Task: estimate the HSE result for HgCsGeSe3 (No. 12).
Answer: computed E_g (direct) 2.37 eV, computed band gap with SOC 2.09 eV and computed direct band gap with SOC 2.33 eV

Q: What does HSE give for Sr3Si2As4 (No. 15)?
A: The computed E_g (direct) is 1.54 eV.

Task: estimate the HSE result for C32H34N4O2 (No. 2).
Answer: computed E_g (direct) 1.97 eV

Q: What does HSE give for Nb4Sr5O15 (No. 165)?
A: The computed E_g (direct) is 4.42 eV and the computed band gap with SOC is 4.38 eV.
Measurements on Nb4Sr5O15 (P-3c1) find an optical gap of 4.04 eV (at an unstated temperature, from the onset of diffuse reflectance, on a powder) and a band gap of 4.04 eV (powder, diffuse reflectance onset).

Q: What does HSE give for MgSeO3 (Pnma)?
A: The computed E_g (direct) is 5.92 eV.

Task: estimate the HSE result for CuBeGaSe3 (I-42d).
Answer: computed E_g (direct) 2.15 eV

Q: What does GW (G₀W₀@r2SCAN) give for Mg3HgS4 (P-43m)?
A: The computed E_g (direct) is 3.64 eV, the quasiparticle renormalization factor Z at the VBM is 0.77, the QP renormalization factor Z_CBM is 0.81, the computed band gap with SOC is 3.62 eV and the computed direct band gap with SOC is 3.62 eV.

Task: estimate the HSE result for Th2CeBa3N6 (No. 12).
Answer: computed E_g (direct) 1.04 eV, computed band gap with SOC 0.81 eV and computed direct band gap with SOC 0.81 eV

Q: What does HSE give for C12H17NO4S (No. 4)?
A: The computed E_g (direct) is 5.27 eV and the computed band gap with SOC is 5.21 eV.

Q: What does HSE give for AlZnAsS (No. 160)?
A: The computed E_g (direct) is 2.30 eV and the computed band gap with SOC is 2.20 eV.

Task: estimate the HSE result for β-Cu2HgI4 (I-42m).
Answer: computed E_g (direct) 1.78 eV, computed band gap with SOC 1.53 eV and computed direct band gap with SOC 1.53 eV
In the lab, Cu2HgI4 (I-42m) shows a band gap of 1.96 eV (film, optical measurement).

Task: estimate the HSE result for N2H8MoO4 (No. 12).
Answer: computed E_g (direct) 6.11 eV and computed band gap with SOC 5.97 eV

Q: What does HSE give for InLa3O6 (No. 36)?
A: The computed E_g (direct) is 4.41 eV and the computed band gap with SOC is 4.25 eV.

Q: What does r2SCAN+rVV10 give for PdSnS4 (C2/m)?
A: The computed E_g (direct) is 1.19 eV and the computed band gap with SOC is 0.68 eV.

Task: estimate the r2SCAN+U result for inverse trirutile WCr2O6 (No. 136).
Answer: computed E_g (direct) 2.01 eV

Q: What does r2SCAN+rVV10 give for HgNaCsSe (No. 129)?
A: The computed E_g (direct) is 0.54 eV and the computed band gap with SOC is 0.00 eV.